Calculated properties

rutile-type silicon(IV) oxide by PBE => V/N 8.0 A^3/atom [experiment: volume 7.75 Å³/atom (diffraction)]
C2 Ga1 Nb3 in No. 160 by r2SCAN => crystallographic density Dx 7.73 g cm⁻³, ΔE vs. competing phases -12 meV atom⁻¹, cohesive energy 6.87 eV/atom, DOS at the Fermi level 0.25 per eV per atom
Ba3 Ge2 Hf3 S11 in No. 2 by r2SCAN+rVV10 => V/N 24.4 A^3/atom
I5 Mg1 Y1 in No. 87 by r2SCAN+rVV10 => V/N 40.0 A^3/atom
Cs1 S2 V1 in No. 71 by r2SCAN+rVV10 => max. atomic moment 1.27 μB, μ_0M_s 0.00 T, ferromagnetic stabilization energy relative to the lowest competing magnetic order -39.4 meV per magnetic atom
Co4 Mn1 P1 in No. 160 by r2SCAN => crystallographic density Dx 7.78 g cm⁻³, cohesive energy 4.42 eV/atom, DOS at the Fermi level 0.277 per eV per atom
ZnS (zinc monosulfide) in No. 223 by r2SCANh => magnetic moment per atom 0.00 μ_B/atom
NaLi5Sn4 in R3m by r2SCAN => V/N 22.3 A^3/atom [experiment: volume 20.31 Å³/atom (diffraction)]